DFT results

At the revPBE level, alpha-Gd shows a lattice parameter a of 3.691 Å and a cell length c of 5.915 Å. As measured, it has a = 3.63 Å (hexagonal). At the r2SCAN level, Hg2SnGeP4 (space group I-4) shows a lattice parameter a of 5.819 Å, a cell length c of 11.29 Å, a ρ of 6.224 g/cm3 and an average nearest-neighbor distance of 2.421 Å. At the PBE level, monoclinic OsGe₂ (osmium germanide) (space group C2/m) shows a lattice parameter a of 9.092 Å, a lattice parameter b of 3.132 Å, a cell length c of 7.757 Å and a β of 119.17 deg. According to LAK, orthorhombic ZnSb has a lattice parameter a of 6.394 Å, a lattice parameter b of 7.909 Å and a cell length c of 8.379 Å. Measurements on ZnSb (Pbca) find a = 6.162 Å (orthorhombic ZnSb, single crystal, 9 K, single-crystal XRD, on the paper's own axes).